Simulation summary

| crystal | symmetry | system | theory | remark | result | experimental value |
|---|---|---|---|---|---|---|
| C20H8F12N2O8Ru2 | P-1, #2 | - | r2SCAN+rVV10 | - | energy above hull 226 meV/atom; cohesive energy 5.23 eV/atom; density 2.31 g/cm³ | - |
| RbK3Ag2Sb2 | Pm | - | r2SCAN+rVV10 | - | energy above hull 3 meV/atom; cohesive energy 2.42 eV/atom; density 4.01 g/cm³; formation energy with spin-orbit coupling -0.474 eV/atom | - |
| InP5 | Pmc21, #26 | - | r2SCAN+rVV10 | - | mean Bader basin volume (In) 25.1 Å³; mean Bader basin volume (P) 20.5 Å³ | - |
| gamma-Ag2WO4 | Fd-3m | - | PBE0 | - | calculated band gap 4.10 eV | band gap = 3.21 eV (powder, diffuse reflectance) |
| NaBaAgSnTe3S | P1, #1 | - | DFT (r2SCAN) | - | formation energy -0.93 eV per atom | - |
| LaMn2N2 | P-3m1, #164 | - | DFT (r2SCAN) | - | net magnetic moment 0.00 μB per atom | - |
| ordered ZnTe0.75Se0.25 | P-43m, #215 | Se on the Zn site | r2SCAN+rVV10 with HSE06 band edges | - | transition level above valence band (+2/+1) 0.01 eV; transition level below conduction band (+2/+1) 2.07 eV; transition level above valence band (+1/0) 0.25 eV; transition level above valence band (0/-2) 1.48 eV; transition level below conduction band (0/-2) 0.60 eV | - |
| full-Heusler FeCo2Ge | - | +1.6% [111] uniaxial strain | DFT (r2SCAN) | - | lowest optical phonon at the zone centre (negative if imaginary) 202.4 cm⁻¹ | - |
| La2AgSn2 | P4/mbm | - | DFT (r2SCAN) | - | unscreened plasma energy of free electrons 3.07 eV; least unscreened plasma energy over polarisations 2.66 eV; lowest plasmon 11.95 eV; sunlight absorbed by an opaque piece 51 %; daylight through a 10 nm film 28 %; width of hyperbolic range 0.00 eV | - |
| SrZn2Ge2 | I4/mmm, #139 | - | DFT (r2SCAN) | - | resistivity times mean free path along worst axis 23.0 ×10⁻¹⁶ Ω m² | - |
| ScHfNi2Sb2 | I-42d | - | DFT (r2SCAN) | - | formation energy -0.80 eV per atom | - |
| C4H12O10Sr | P-1 | - | r2SCAN+rVV10 | - | mean Bader basin volume (Sr) 16.5 Å³; mean Bader basin volume (H) 2.5 Å³; mean Bader basin volume (C) 5.6 Å³; mean Bader basin volume (O) 17.1 Å³ | - |
| CaGeF4 | Amm2, #38 | - | DFT (PBEsol) | - | bulk modulus 63 GPa | - |
| Rb2MgNpS4 | P2/m | - | r2SCAN+rVV10 | - | mean Bader charge (Rb) 0.79 e; mean Bader charge (Mg) 1.71 e; mean Bader charge (Np) 2.05 e; mean Bader charge (S) -1.34 e | - |
| ZrAs2 (zirconium diarsenide) | P4/nmm, #129 | - | DFT (r2SCAN) | - | calculated band gap 0.00 eV | - |
| SrNiGa2 | Cmcm, #63 | - | DFT (r2SCAN) | - | permittivity at 633 nm (ε1) -4.1; permittivity at 633 nm (ε2) 9.1 | - |
| Li2HfF6 (lithium hexafluorohafnate) | P-31m, #162 | - | vdW-DF3-opt2 | - | calculated smallest direct gap 7.723 eV | - |
| amorphous Zr53B25Nb22 | - | - | DFT (r2SCAN) | a learned potential made the glass; this method failed its lab check | total thermal conductivity (100 K) 1.89 W/(m K); total thermal conductivity (150 K) 2.67 W/(m K); total thermal conductivity (200 K) 3.43 W/(m K); total thermal conductivity (250 K) 4.18 W/(m K); total thermal conductivity (400 K) 6.45 W/(m K); total thermal conductivity (500 K) 7.97 W/(m K) | - |
| Ti6N5 | C2/m, #12 | - | r2SCAN+rVV10 | - | work of adhesion to sapphire(0001) by r2SCAN+rVV10 1.14 J/m² | - |
| NbS2 (niobium(IV) sulfide) | C2/m, #12 | - | rVV10 | - | volume 19.9 Å³ per atom | - |
| Sc3IrIn2Al3 | P-62m, #189 | - | DFT (r2SCAN) | - | formation energy -0.72 eV per atom | - |
| NaBS2 (sodium metathioborate) | R-3c, #167 | S on the B site | r2SCAN with HSE06 band edges | - | unpaired electrons (charge +1) 0.00; unpaired electrons (charge 0) 1; unpaired electrons (charge -1) 0.00 | - |
| Ca4Nb2O9 | P63/m, #176 | - | DFT (r2SCAN) | - | formation energy -3.23 eV per atom | - |
| Ta2NbO7F | Cmmm, #65 | electrons as charge carriers | HSE06 + SOC | - | Seebeck coefficient at 600 K (doping 1e+18 per cm³) -586 μV/K; Seebeck coefficient at 600 K (doping 1e+19 per cm³) -391 μV/K; Seebeck coefficient at 600 K (doping 1e+20 per cm³) -211 μV/K; Seebeck coefficient at 600 K (doping 1e+21 per cm³) -61 μV/K | - |